Computed values

Formula & Symmetry & Theory & Result & experimental value \\
\hline
Cu2O, doped with 10^18.5 cm⁻³ Li, grown at 600 °C with anion share 1 & - & HSE06 defect energies with PBEsol corrections & log10 of the solubility per cm³ 21.25 & - \\
RuMg$_2$Y$_2$ & I4/mmm & r²SCAN+rVV10 & spin polarisation of the current, negative for the minority spin 0.0 %; root-mean-square Fermi velocity 6.20 10⁵ m/s; lowest plasma frequency of any direction 4.09 eV; resistivity times mean free path 16.1 10⁻¹⁶ Ω m²; resistivity times mean free path, along the best axis 11.5 10⁻¹⁶ Ω m²; resistivity times mean free path, along the worst axis 20.0 10⁻¹⁶ Ω m² & - \\
Lu$_3$KO$_5$ & Pmn2$_1$ & r²SCANh & magnetic moment 0.00 μB/atom & - \\
cubic cesium lithium molybdate & - & HSE06 & calculated least direct gap 6.17 eV & optical gap 4.2 eV (single crystal, optical absorption edge) \\